First-principles data

AuPd2In (P-3m1) by PET-OMAD-S (machine-learned potential) => lowest optical-branch frequency at the BZ center (negative for an imaginary mode) 66.28 1/cm, directionally averaged linear coefficient of thermal expansion (CTE) at 300 K 15.33 ppm/°C, CTE perpendicular to c at 300 K 25.88 ppm/°C, linear thermal expansivity along c at 300 K -5.765 ppm/°C, average Grüneisen parameter at 300 K 2.618, constant-pressure heat capacity (Cp) at 300 K 100.20 J/(mol K)
CdZnS₂ (R3m, no. 160) by PET-OMAD-S (machine-learned potential) => lowest optical-branch frequency at the BZ center (negative for an imaginary mode) 53.36 1/cm, directionally averaged linear coefficient of thermal expansion (CTE) at 300 K 5.637 ppm/°C, average Grüneisen parameter at 300 K 0.641, constant-pressure heat capacity (Cp) at 300 K 91.84 J/(mol K), standard entropy at 298.15 K 131.12 J/(mol K)
CdZnSe₂ (R3m, no. 160) by PET-OMAD-S (machine-learned potential) => lowest optical-branch frequency at the BZ center (negative for an imaginary mode) 42.45 1/cm, directionally averaged linear coefficient of thermal expansion (CTE) at 300 K 6.153 ppm/°C, average Grüneisen parameter at 300 K 0.645, constant-pressure heat capacity (Cp) at 300 K 95.96 J/(mol K), standard entropy at 298.15 K 158.36 J/(mol K)
Al3PN2 (I-4m2) by DFT (PBEsol) => lowest optical-branch frequency at the BZ center (negative for an imaginary mode) 172.3 1/cm, directionally averaged linear coefficient of thermal expansion (CTE) at 300 K 3.371 ppm/°C, average Grüneisen parameter at 300 K 0.653, constant-pressure heat capacity (Cp) at 300 K 107.10 J/(mol K), standard entropy at 298.15 K 90.30 J/(mol K)
BaGaGeH (P3m1, no. 156) by DFT (PBEsol) => lowest optical-branch frequency at the BZ center (negative for an imaginary mode) 105.2 1/cm, directionally averaged linear coefficient of thermal expansion (CTE) at 300 K 13.45 ppm/°C, CTE perpendicular to c at 300 K 10.84 ppm/°C, linear thermal expansivity along c at 300 K 18.67 ppm/°C, average Grüneisen parameter at 300 K 1.208, constant-pressure heat capacity (Cp) at 300 K 78.72 J/(mol K)
WNbSi₄ (P4/mmm, no. 123) by PET-OMAD-S (machine-learned potential) => lowest optical-branch frequency at the BZ center (negative for an imaginary mode) 141.8 1/cm, directionally averaged linear coefficient of thermal expansion (CTE) at 300 K 7.881 ppm/°C, CTE perpendicular to c at 300 K 7.875 ppm/°C, linear thermal expansivity along c at 300 K 7.895 ppm/°C, average Grüneisen parameter at 300 K 1.673, constant-pressure heat capacity (Cp) at 300 K 132.60 J/(mol K)
AuAgLi₂ (Fm3̄m, no. 225) by PET-OMAD-S (machine-learned potential) => lowest optical-branch frequency at the BZ center (negative for an imaginary mode) 88.73 1/cm, directionally averaged linear coefficient of thermal expansion (CTE) at 300 K 29.22 ppm/°C, average Grüneisen parameter at 300 K 2.061, constant-pressure heat capacity (Cp) at 300 K 93.00 J/(mol K), standard entropy at 298.15 K 135.08 J/(mol K)
antifluorite dicalcium silicide (Ca2Si) by PET-OMAD-S (machine-learned potential) => lowest optical-branch frequency at the BZ center (negative for an imaginary mode) 186.7 1/cm, directionally averaged linear coefficient of thermal expansion (CTE) at 300 K 18.21 ppm/°C, average Grüneisen parameter at 300 K 1.618, constant-pressure heat capacity (Cp) at 300 K 72.42 J/(mol K), standard entropy at 298.15 K 97.47 J/(mol K)
α-nickel monosulfide (NiS) (P6₃/mmc, no. 194) by PET-OMAD-S (machine-learned potential) => lowest optical-branch frequency at the BZ center (negative for an imaginary mode) 97.10 1/cm, directionally averaged linear coefficient of thermal expansion (CTE) at 300 K 20.78 ppm/°C, CTE perpendicular to c at 300 K -13.05 ppm/°C, linear thermal expansivity along c at 300 K 88.46 ppm/°C, average Grüneisen parameter at 300 K 2.987, constant-pressure heat capacity (Cp) at 300 K 49.10 J/(mol K); vs experimental value: NiS (R3m): linear thermal expansion coefficient = 14.5 10⁻⁶/K (295 K); NiS (α): heat capacity = 11.208 cal/(mol K) (298 K)
tetragonal titanium dihydride (TiH2), at a pressure of 12 GPa by DFT-LDA => lowest optical-branch frequency at the BZ center (negative for an imaginary mode) 1283 1/cm, directionally averaged linear coefficient of thermal expansion (CTE) at 300 K 3.732 ppm/°C, average Grüneisen parameter at 300 K 1.016, constant-pressure heat capacity (Cp) at 300 K 25.650 J/(mol K), standard entropy at 298.15 K 24.669 J/(mol K); vs experimental value: TiH2 (Fm-3m) at ambient pressure: linear thermal expansion coefficient = 12.53 10⁻⁶/K (powder, 303 to 673 K, in-situ EXAFS); TiH2 (I4/mmm) at ambient pressure: heat capacity = 30.3 J/(mol K) (298.15 K), standard entropy = 29.7 J/(mol K) (298.15 K)
AlB2-type niobium diboride (NbB2) by PET-OMAD-S (machine-learned potential) => lowest optical-branch frequency at the BZ center (negative for an imaginary mode) 402.6 1/cm, directionally averaged linear coefficient of thermal expansion (CTE) at 300 K 8.094 ppm/°C, CTE perpendicular to c at 300 K -4.020 ppm/°C, linear thermal expansivity along c at 300 K 32.32 ppm/°C, average Grüneisen parameter at 300 K 2.009, constant-pressure heat capacity (Cp) at 300 K 50.61 J/(mol K); vs experimental value: linear thermal expansion coefficient = 7.9 10⁻⁶/K (293 to 1273 K), linear thermal expansion coefficient = 5.51 10⁻⁶/K (polycrystal, in the basal plane, 298 to 1023 K, high-temperature X-ray diffraction), linear thermal expansion coefficient = 8.5 10⁻⁶/K (powder, along c, 300 K, high-temperature X-ray diffraction), heat capacity = 49.41 J/(mol K) (298.16 K)
KAuTe (P63/mmc) by DFT (PBEsol) => lowest optical-branch frequency at the BZ center (negative for an imaginary mode) 28.94 1/cm, directionally averaged linear coefficient of thermal expansion (CTE) at 300 K 26.51 ppm/°C, CTE perpendicular to c at 300 K 9.068 ppm/°C, linear thermal expansivity along c at 300 K 61.38 ppm/°C, average Grüneisen parameter at 300 K 1.424, constant-pressure heat capacity (Cp) at 300 K 75.96 J/(mol K)